DFT results

As measured, MgH2 (P42/mnm) at ambient pressure has a volume of 10.27 Å³/atom (diffraction). α-magnesium hydride (P4_2/mnm, No. 136) (at 5 GPa) was studied in DFT-PBEsol, where its volume equals 9.2 Å³ per atom.
AlB2-type zirconium diboride was studied in DFT-PBEsol, where its calculated electronic band gap equals 0.00 eV.
Within DFT-HSE06, Na2GeB2O6 (R-3m, No. 166) is found to have a calculated E_g^dir of 4.04 eV.
HfTiCN (P3m1) was studied in DFT-PBEsol, where its density ρ equals 9.712 g cm⁻³, its mean nearest-neighbour (NN) spacing equals 2.187 Å, its unit-cell edge length a equals 3.075 Å, its lattice constant c equals 5.269 Å and its mean Ti-site bond distance (CN = 6) equals 2.173 Å.
Within r2SCAN with spin-orbit coupling, SnBa3S4 (R3m, No. 160) is found to have a r2SCAN spin splitting at the valence band maximum of 16 meV, a valence-band-edge Rashba constant calculated with r²SCAN of 0.37 eV Å, a r2SCAN share of the spin texture along one axis near the VBM of 50 %, an overall uniaxial spin fraction at the valence band maximum in r²SCAN of 50 % and a r²SCAN spin-splitting energy ΔE at the CBM of 2 meV.
HgAsSe2 (R-3m, No. 166) was studied in PET-OMat-S (machine-learned potential), where its wavenumber of the lowest-lying optical phonon at the Brillouin zone centre (negative if imaginary) equals 52.09 cm⁻¹.
Within r2SCAN+rVV10, CuYS2 (P2_1/c, No. 14) is found to have a frequency of the lowest Γ-point optical mode of 65 cm⁻¹ and a maximum zone-center phonon frequency with LO-TO splitting of 339 cm⁻¹.
As measured, MgCdC2O6 (R-3) has a volume of 10.30 Å³/atom (diffraction). Within DFT-PBE, dolomite-type MgCdC2O6 (R-3) is found to have a volume of 10.7 Å³ per atom.